DFT results

formula  symmetry  expt.  method  remark  top zone-centre optical mode [cm^-1]
MgCdBeS3  P3m1  -  PET-OMAD-S (machine-learned potential)  without LO-TO splitting  583
rock-salt LaSe  Fm$\bar{3}$m  -  DFT (PBE)  without LO-TO splitting  175
In3AlP4  P3m1  -  DFT (PBEsol)  without LO-TO splitting  423
Heusler LuPd$_{2}$Pb  -  -  PET-OMAD-S (machine-learned potential)  without LO-TO splitting  111
wurtzite ZnS  -  ZnS (F-43m): highest zone-centre phonon = 276.9 cm⁻¹ (inelastic neutron scattering at room temperature)  PET-OMat-S (machine-learned potential)  without LO-TO splitting  323
PbTa$_{2}$V$_{2}$O$_{11}$  R$\bar{3}$m  -  r2SCAN meta-GGA  without LO-TO splitting  1043
Na$_{4}$Nb$_{3}$SbO$_{12}$  R3c  -  r2SCAN meta-GGA  without LO-TO splitting  920
monoclinic LiVO3  C2/c  -  r2SCAN meta-GGA  without LO-TO splitting  1007